At the r²SCAN level, Sc3Fe8Al [P3m1] shows a maximum local magnetic moment of 2.54 μ_B, a μ0M of 0.00 T, a magnitude of the spin polarisation P at the Fermi energy of 0.0 % and an energy of the lowest non-ferromagnetic order relative to the ferromagnetic state of -5 meV per magnetic atom.
According to r²SCAN, CuHgMn2O6 [C2/m] has a maximum local magnetic moment of 2.45 μ_B and a μ0M of 0.40 T.
At the r²SCAN level, Sc6OsSi [Pm-3] shows a maximum local magnetic moment of 0.36 μ_B, a μ0M of 0.29 T, a magnitude of the spin polarisation P at the Fermi energy of 63 % and an energy of the lowest non-ferromagnetic order relative to the ferromagnetic state of 36 meV per magnetic atom.
According to GGA-PBE, Rb2Gd3AsS4 [R3m] has a maximum local magnetic moment of 6.89 μ_B, a μ0M of 0.00 T and an energy of the lowest non-ferromagnetic order relative to the ferromagnetic state of -4 meV per magnetic atom.
According to r²SCAN, Nb2Ni3Ge [P6_3/mmc] has a maximum local magnetic moment of 0.59 μ_B, a μ0M of 0.45 T, a magnitude of the spin polarisation P at the Fermi energy of 9 % and an energy of the lowest non-ferromagnetic order relative to the ferromagnetic state of 32 meV per magnetic atom.
According to r²SCAN+U, NbV3O8 [Cm] has a maximum local magnetic moment of 1.40 μ_B and a μ0M of 0.32 T.
At the r²SCAN level, LiMnSb [F-43m] shows a maximum local magnetic moment of 4.31 μ_B, a μ0M of 0.00 T and an energy of the lowest non-ferromagnetic order relative to the ferromagnetic state of -124 meV per magnetic atom.
According to r²SCAN, VMnGe [Pnma] has a maximum local magnetic moment of 3.23 μ_B, a μ0M of 0.55 T and a magnitude of the spin polarisation P at the Fermi energy of 67 %.
At the r²SCAN+U level, MnCrGeO6 [Pmn21] (remark: the magnetic order is undecided) shows a maximum local magnetic moment of 2.63 μ_B, a μ0M of 0.69 T, a magnitude of the spin polarisation P at the Fermi energy of 100 % and an energy of the lowest non-ferromagnetic order relative to the ferromagnetic state of 3 meV per magnetic atom.
According to r²SCAN+rVV10, YCrS3 [Pnma] has a maximum local magnetic moment of 2.68 μ_B, a μ0M of 0.00 T and an energy of the lowest non-ferromagnetic order relative to the ferromagnetic state of -0.7 meV per magnetic atom.
According to r²SCAN+U+rVV10, Rb3Mn2F9 [C2] (remark: the magnetic order is undecided) has a maximum local magnetic moment of 3.22 μ_B, a μ0M of 0.42 T and an energy of the lowest non-ferromagnetic order relative to the ferromagnetic state of 0.0 meV per magnetic atom.
At the r²SCAN level, MnAs2O6 [P-31m] shows a maximum local magnetic moment of 4.30 μ_B, a μ0M of 0.00 T and an energy of the lowest non-ferromagnetic order relative to the ferromagnetic state of -7 meV per magnetic atom.
According to r²SCAN, Fe2CoIr [Fm-3m] has a maximum local magnetic moment of 3.27 μ_B, a μ0M of 2.12 T, a magnitude of the spin polarisation P at the Fermi energy of 59 % and an energy of the lowest non-ferromagnetic order relative to the ferromagnetic state of 182.5 meV per magnetic atom.
According to r²SCANh, KLa2NiO5 [P2_1/c] has a maximum local magnetic moment of 0.81 μ_B, a μ0M of 0.09 T and an energy of the lowest non-ferromagnetic order relative to the ferromagnetic state of 0.0 meV per magnetic atom.
According to GGA-PBE, Mn2FeGaC [P4/mmm] has a maximum local magnetic moment of 1.28 μ_B, a μ0M of 0.75 T, a magnitude of the spin polarisation P at the Fermi energy of 28 % and an energy of the lowest non-ferromagnetic order relative to the ferromagnetic state of 5 meV per magnetic atom.
At the r²SCAN+U level, NaCuFeF6 [Pc] shows a maximum local magnetic moment of 4.03 μ_B, a μ0M of 0.43 T and an energy of the lowest non-ferromagnetic order relative to the ferromagnetic state of -35 meV per magnetic atom.
According to r²SCAN+U, K3Sc2V2F13 [I4/mmm] has a maximum local magnetic moment of 2.23 μ_B, a μ0M of 0.00 T and an energy of the lowest non-ferromagnetic order relative to the ferromagnetic state of -34 meV per magnetic atom.
According to r²SCAN+rVV10, CrTcI6 [P4_2/m] has a maximum local magnetic moment of 3.10 μ_B, a μ0M of 0.04 T and an energy of the lowest non-ferromagnetic order relative to the ferromagnetic state of -15 meV per magnetic atom.
According to r²SCAN+U, Na23Tb3Mn10O36 [P1] (remark: 4f moments left out; the magnetic order is undecided) has a maximum local magnetic moment of 2.72 μ_B, a μ0M of 0.00 T and an energy of the lowest non-ferromagnetic order relative to the ferromagnetic state of -4 meV per magnetic atom.
At the PBE+U level, FeVMoO7 [R3] shows a maximum local magnetic moment of 3.90 μ_B, a μ0M of 0.00 T and an energy of the lowest non-ferromagnetic order relative to the ferromagnetic state of -6 meV per magnetic atom. Experimentally, FeVMoO7 (P-1) has an ordered moment of 4 μB (for Fe, at 4 K, by neutron diffraction).
According to r²SCAN+U, Fe15MoO24 [P1] has a maximum local magnetic moment of 3.91 μ_B.
At the GGA-PBE level, LiMgPdSn-type MnFeCoGe shows a maximum local magnetic moment of 2.65 μ_B, a μ0M of 1.01 T, a magnitude of the spin polarisation P at the Fermi energy of 90 % and an energy of the lowest non-ferromagnetic order relative to the ferromagnetic state of 57 meV per magnetic atom. In experiments on it, the saturation moment per atom is 1.05 μB (polycrystal, 3 K, vibrating sample magnetometry).
At the r²SCAN level, Fe4BeP [I422] shows a maximum local magnetic moment of 2.50 μ_B, a μ0M of 1.70 T, a magnitude of the spin polarisation P at the Fermi energy of 45 % and an energy of the lowest non-ferromagnetic order relative to the ferromagnetic state of 104.6 meV per magnetic atom.
According to r²SCAN, Bi4Co3MnO12 [P1] has a maximum local magnetic moment of 2.64 μ_B, a μ0M of 0.00 T, a magnitude of the spin polarisation P at the Fermi energy of 100 % and an energy of the lowest non-ferromagnetic order relative to the ferromagnetic state of -118 meV per magnetic atom.
At the r²SCAN level, Ce3Ti2N6 [I4/mmm] shows a maximum local magnetic moment of 0.80 μ_B, a μ0M of 0.00 T and an energy of the lowest non-ferromagnetic order relative to the ferromagnetic state of -8 meV per magnetic atom.
At the r²SCAN level, ScCo4P2 [P4_2/mnm] shows a maximum local magnetic moment of 1.08 μ_B, a μ0M of 0.00 T, a magnitude of the spin polarisation P at the Fermi energy of 0.0 % and an energy of the lowest non-ferromagnetic order relative to the ferromagnetic state of -17 meV per magnetic atom.
According to r²SCAN, Sr2ReTcO6 [I4/m] has a maximum local magnetic moment of 1.41 μ_B and a μ0M of 0.00 T.
At the r²SCAN+rVV10 level, CoTaTe2 [P21/c] shows a maximum local magnetic moment of 1.05 μ_B, a μ0M of 0.00 T and an energy of the lowest non-ferromagnetic order relative to the ferromagnetic state of -21 meV per magnetic atom.
At the r²SCAN level, LiTi2In [I4/mmm] shows a maximum local magnetic moment of 0.99 μ_B, a μ0M of 0.00 T, a magnitude of the spin polarisation P at the Fermi energy of 0.0 % and an energy of the lowest non-ferromagnetic order relative to the ferromagnetic state of -0.6 meV per magnetic atom.
According to r²SCAN+U, Cr2V7O10 [P-1] has a maximum local magnetic moment of 2.37 μ_B and an energy of the lowest non-ferromagnetic order relative to the ferromagnetic state of -242.7 meV per magnetic atom.
According to r²SCAN+U+rVV10, CsMnF4 [P4/mbm] (remark: the magnetic order is undecided) has a maximum local magnetic moment of 3.29 μ_B, a μ0M of 0.47 T and an energy of the lowest non-ferromagnetic order relative to the ferromagnetic state of 0.0 meV per magnetic atom. Experimentally, CsMnF4 (phase not stated) has an ordered moment of 4.04 μB (for Mn, 2.2 K, neutron powder diffraction).
According to r²SCAN, MnIrSn [F-43m] has a maximum local magnetic moment of 3.90 μ_B, a μ0M of 0.00 T, a magnitude of the spin polarisation P at the Fermi energy of 0.0 % and an energy of the lowest non-ferromagnetic order relative to the ferromagnetic state of -175 meV per magnetic atom.